DFT results

With GAM, we obtain for LaLuCu2O4 in P-3m1 an elastic constant C33 of 213.1 GPa, an elastic constant C44 of 13.47 GPa, a Poisson's ratio (Hill average) of 0.365, a longitudinal speed of sound in a polycrystal of 4.832 km/s, a transverse speed of sound in a polycrystal of 2.230 km/s and an elastic Debye temperature of 289.8 K. Calculations on lead in Fm-3m, No. 225 with r2SCAN+rVV10 yield an elastic constant C33 of 55.2 GPa, an elastic constant C44 of 19.1 GPa and an elastic constant C66 of 19.1 GPa. Experiment gives it a C44 of 14.98 GPa (fcc, single crystal, 296 K). Calculations on PdNi2Au3Sn6 in P-3m1, No. 164 with GGA-PBEsol yield an elastic constant C33 of 171.7 GPa, an elastic constant C44 of 54.34 GPa, a Poisson's ratio (Hill average) of 0.358, a longitudinal speed of sound in a polycrystal of 3.836 km/s, a transverse speed of sound in a polycrystal of 1.803 km/s and an elastic Debye temperature of 223.4 K. With r2SCAN+D4, we obtain for goslarite (ZnSO4·7H2O) an elastic constant C33 of 36.7 GPa, an elastic constant C44 of 12.0 GPa and an elastic constant C66 of 19.6 GPa. With GGA-PBEsol, we obtain for RbCrSe2 in R-3m, No. 166 an elastic constant C33 of 85.74 GPa, an elastic constant C44 of 30.04 GPa, a largest spin moment on one atom of 2.991 μB, a Poisson's ratio (Hill average) of 0.254, a longitudinal speed of sound in a polycrystal of 4.135 km/s and a transverse speed of sound in a polycrystal of 2.375 km/s. With GGA-PBEsol, we obtain for CsBaSb in P4/nmm, No. 129 an elastic constant C33 of 23.55 GPa, an elastic constant C44 of 3.08 GPa, a highest zone-centre vibration of the computed cell of 108.9 cm⁻¹, a Poisson's ratio (Hill average) of 0.323, a longitudinal speed of sound in a polycrystal of 2.131 km/s and a transverse speed of sound in a polycrystal of 1.091 km/s. With GGA-PBEsol, we obtain for ordered MgS0.25Se0.5Te0.25 in P-4m2, No. 115 an elastic constant C33 of 51.55 GPa, an elastic constant C44 of 20.14 GPa, a Poisson's ratio (Hill average) of 0.362, a longitudinal speed of sound in a polycrystal of 4.503 km/s, a transverse speed of sound in a polycrystal of 2.095 km/s and an elastic Debye temperature of 234.8 K. With rVV10, we obtain for NbMo3Se8 in P-6m2, No. 187 an elastic constant C33 of 56.15 GPa, an elastic constant C44 of 11.80 GPa and a Poisson's ratio (Hill average) of 0.261. With RPBE, we obtain for rock-salt rubidium bromide in Fm-3m, No. 225 an elastic constant C33 of 19.0 GPa, an elastic constant C44 of 4.2 GPa and an elastic constant C66 of 4.2 GPa. In experiments on RbBr (Fm-3m), the C44 is 3.84 GPa (NaCl type, single crystal, 298 K, adiabatic). Calculations on TbIG (terbium iron garnet) with r2SCAN0 yield an elastic constant C33 of 296 GPa, an elastic constant C44 of 83.5 GPa and an elastic constant C66 of 83.5 GPa. With BEEF-vdW, we obtain for zinc-blende copper(I) chloride in F-43m, No. 216 an elastic constant C33 of 47.1 GPa, an elastic constant C44 of 9.2 GPa and an elastic constant C66 of 9.2 GPa. Measurements on it find a C44 of 15.7 GPa (cubic ZnS structure). Calculations on Na2BrI in P4/mmm with GGA-PBEsol yield an elastic constant C33 of 40.11 GPa, an elastic constant C44 of 7.53 GPa, a Poisson's ratio (Hill average) of 0.270, a longitudinal speed of sound in a polycrystal of 3.032 km/s, a transverse speed of sound in a polycrystal of 1.703 km/s and an elastic Debye temperature of 182.2 K. With r2SCAN+D3(BJ), we obtain for hafnium ditelluride in P63mc, No. 186 an elastic constant C33 of 34.26 GPa, an elastic constant C44 of 8.45 GPa and a Poisson's ratio (Hill average) of 0.232. Calculations on CaIrCoSi2 in I-4m2, No. 119 with HSE yield an elastic constant C33 of 209.5 GPa, an elastic constant C44 of 90.29 GPa, a Poisson's ratio (Hill average) of 0.213, a longitudinal speed of sound in a polycrystal of 6.001 km/s, a transverse speed of sound in a polycrystal of 3.624 km/s and an elastic Debye temperature of 476.1 K. With GGA-PBEsol, we obtain for Sc2AsTe in P63/mmc, No. 194 an elastic constant C33 of 140.9 GPa, an elastic constant C44 of 73.47 GPa, a Poisson's ratio (Hill average) of 0.234, a longitudinal speed of sound in a polycrystal of 5.275 km/s, a transverse speed of sound in a polycrystal of 3.110 km/s and an elastic Debye temperature of 366.3 K. With GGA-PBE, we obtain for pyrochlore ytterbium titanate an elastic constant C33 of 310 GPa, an elastic constant C44 of 86.1 GPa and an elastic constant C66 of 86.1 GPa. With GGA-PBEsol, we obtain for YGaCl6 in R-3, No. 148 (with the lattice vectors of BiGaCl6) an elastic constant C33 of 57.02 GPa, an elastic constant C44 of 27.02 GPa, a Poisson's ratio (Hill average) of 0.171, a longitudinal speed of sound in a polycrystal of 3.798 km/s, a transverse speed of sound in a polycrystal of 2.393 km/s and an elastic Debye temperature of 269.9 K. With r²SCAN, we obtain for NbNi2Al in P4/mmm, No. 123 an elastic constant C33 of 278.3 GPa, an elastic constant C44 of 130.3 GPa, a Poisson's ratio (Hill average) of 0.302, a longitudinal speed of sound in a polycrystal of 6.352 km/s, a transverse speed of sound in a polycrystal of 3.383 km/s and an elastic Debye temperature of 480.5 K. As measured, NbNi2Al (Fm-3m) has a Debye temperature of 300 K (calorimetric, low-temperature specific heat). With rev-vdW-DF2, we obtain for ZrB12 in Fm-3m an elastic constant C33 of 437 GPa, an elastic constant C44 of 253 GPa and an elastic constant C66 of 253 GPa. As measured, it has a C44 of 265 GPa (low-temperature measurement). Calculations on cadmium telluride with vdW-DF3-opt2 yield an elastic constant C33 of 49.2 GPa, an elastic constant C44 of 18.4 GPa and an elastic constant C66 of 18.4 GPa. Measurements on CdTe (F-43m) find a C44 of 20.44 GPa (zincblende, 300 K). Calculations on LiCrGe2O6 in P21/c with DFT-LDA yield an elastic constant C33 of 173 GPa, an elastic constant C44 of 57.7 GPa and an elastic constant C66 of 62.7 GPa. With GGA-PBE, we obtain for cubic yttrium oxide an elastic constant C33 of 209 GPa, an elastic constant C44 of 69.9 GPa and an elastic constant C66 of 69.9 GPa. As measured, it has a C44 of 67 GPa (cubic, single crystal, 298 K). Calculations on mercury telluride in F-43m, No. 216 with revPBE+D3 yield an elastic constant C33 of 48.5 GPa, an elastic constant C44 of 17.3 GPa and an elastic constant C66 of 17.3 GPa. In the lab, HgTe (F-43m) shows a C44 of 20.4 GPa (single crystal, 290 K). With HSE, we obtain for La2Cu in I4/mcm, No. 140 an elastic constant C33 of 31.34 GPa, an elastic constant C44 of 3.60 GPa, a Poisson's ratio (Hill average) of 0.428, a longitudinal speed of sound in a polycrystal of 2.549 km/s, a transverse speed of sound in a polycrystal of 0.905 km/s and an elastic Debye temperature of 99.06 K. Calculations on BaPdCuGa in R3m, No. 160 with HSE yield an elastic constant C33 of 76.34 GPa, an elastic constant C44 of 9.13 GPa, a Poisson's ratio (Hill average) of 0.342, a longitudinal speed of sound in a polycrystal of 3.429 km/s, a transverse speed of sound in a polycrystal of 1.682 km/s and an elastic Debye temperature of 195.4 K. With r²SCAN, we obtain for SrMgGaGe2 in I-4m2, No. 119 an elastic constant C33 of 75.70 GPa, an elastic constant C44 of 15.02 GPa, a Drude plasma energy (mean over directions) of 4.552 eV, a Drude plasma energy (in the basal plane) of 3.192 eV, a Drude plasma energy (along c) of 6.464 eV and a resistivity times mean free path, ρλ (mean over directions) of 19.00 10⁻¹⁶ Ω m². Calculations on Ba2SeH2 in I4/mmm, No. 139 with HSE yield an elastic constant C33 of 63.09 GPa, an elastic constant C44 of 12.24 GPa, a Poisson's ratio (Hill average) of 0.290, a longitudinal speed of sound in a polycrystal of 3.470 km/s, a transverse speed of sound in a polycrystal of 1.887 km/s and an elastic Debye temperature of 216.5 K. Calculations on YZrGe in P4/nmm, No. 129 with HSE yield an elastic constant C33 of 181.1 GPa, an elastic constant C44 of 58.50 GPa, a Poisson's ratio (Hill average) of 0.249, a longitudinal speed of sound in a polycrystal of 5.135 km/s, a transverse speed of sound in a polycrystal of 2.966 km/s and an elastic Debye temperature of 343.8 K. Calculations on TaAu6Sb in P4/mmm with GGA-PBEsol yield an elastic constant C33 of 159.2 GPa, an elastic constant C44 of 7.59 GPa, a Poisson's ratio (Hill average) of 0.461, a longitudinal speed of sound in a polycrystal of 3.089 km/s, a transverse speed of sound in a polycrystal of 0.834 km/s and an elastic Debye temperature of 107.8 K. With r²SCAN, we obtain for B2 MgAg in Pm-3m an elastic constant C33 of 90.0 GPa, an elastic constant C44 of 54.8 GPa and an elastic constant C66 of 54.8 GPa. In experiments on it, the C44 is 47.55 GPa (single crystal, 300 K, ultrasonic pulse-echo). Calculations on Rh3CuAl4 in P4/mmm with HSE yield an elastic constant C33 of 268.2 GPa, an elastic constant C44 of 119.0 GPa, a Poisson's ratio (Hill average) of 0.261, a longitudinal speed of sound in a polycrystal of 6.558 km/s, a transverse speed of sound in a polycrystal of 3.731 km/s and an elastic Debye temperature of 523.6 K. Calculations on Pd2PtAl3 in P4/mmm, No. 123 with HSE yield an elastic constant C33 of 220.3 GPa, an elastic constant C44 of 87.15 GPa and a Poisson's ratio (Hill average) of 0.363.